Compound & Symmetry & Case & experimental value & Theory & Remark & Result \\
\hline
Ag2RhZn5 & I4/mmm & - & - & DFT (r2SCAN) & - & elastic constant (C11) 166 GPa; elastic constant (C12) 98.5 GPa; elastic constant (C13) 112 GPa; elastic constant (C33) 149 GPa; elastic constant (C44) 76.1 GPa; elastic constant (C66) 55.9 GPa \\
C4H8Cl2GeO2 & C2/c & conduction-band electrons & - & r²SCAN + spin-orbit coupling & - & highest power factor over relaxation time (300 K) 14 ×10¹⁰ W/(m K² s); highest power factor over relaxation time (600 K) 27 ×10¹⁰ W/(m K² s); highest power factor over relaxation time (900 K) 38 ×10¹⁰ W/(m K² s) \\
Ag4FH3 & I4/mmm & - & - & DFT (PBEsol) & - & density of states within about 0.2 eV of the Fermi level 0.056 states/eV per atom \\
ZrCu4 & I4/m & - & - & DFT (r2SCAN) & - & states at the Fermi level 0.43 per eV per atom \\
B3Rh7 & P6_3mc & (11-20) surface & - & DFT (r2SCAN) & - & surface energy 2.27 J/m2 \\
Co3Ni5 & P4/mmm & on the lattice of Co3Cu5 & - & DFT (r2SCAN) & - & net moment 1.15 μB/atom \\
Na2O6Rb3Re & C2/m & - & - & r²SCAN shifted to the HSE06 gap & - & refractive index at 589 nm (at 32° from a) 1.94; refractive index at 589 nm (along b) 1.97; refractive index at 589 nm (at 47° from c) 1.97 \\
CdCu2S2Se2Sn & C2 & - & - & DFT (r2SCAN) & - & computed band gap 0.11 eV \\
C-type O3Sc2 & - & defect pair of the hydrogen interstitial and a missing oxygen atom & - & hybrid DFT (HSE06) & the atom fills the vacancy & binding energy (positive if they attract) (Fermi level at mid-gap) 0.97 eV; binding energy (positive if they attract) (between neutral defects) 3.21 eV \\
Al2B2Fe3 & Cmmm & (061) surface & - & DFT (r2SCAN) & - & surface energy 1.96 J/m2 \\
Ca2MnO4 & I41/acd & at 300 K & - & r²SCAN+U & - & lattice thermal conductivity (a) 4.0 W/(m K); lattice thermal conductivity (b) 4.0 W/(m K); lattice thermal conductivity (c) 2.9 W/(m K) \\
In2MgO5Sr & P2_1 & - & - & DFT (r2SCAN) & - & volume 12.7 Å³/atom \\
NpSeI & Pmmn & - & - & r²SCAN+rVV10 shifted to the HSE06 gap & - & computed onset above band gap 0.08 eV; onset of direct absorption at 10 per μm 2.43 eV; direct absorption at 589 nm 0.00 per μm; efficiency of an ideal solar cell 0.5 μm thick by direct absorption 15.3 % \\
Cs2GePb & P-42c & - & - & DFT (r2SCAN) & - & density 4.92 g/cm³; energy above competing phases 10 meV/atom; cohesive energy 2.37 eV/atom \\
MoSi2-type AlAu2 & - & +1% biaxial strain in the (110) plane & - & DFT (r2SCAN) & - & density of states within about 0.2 eV of the Fermi level 0.222 states/eV per atom; mean Fermi velocity 12.33 10⁵ m/s; energy relative to the unstrained cell 1.844 meV/atom; mean in-plane stress, positive in tension 1.702 GPa \\
RbY(TeO3)2 & Pnma & - & volume = 17.90 Å³/atom (298 K, diffraction) & r²SCAN0 & - & volume 18.0 Å³/atom \\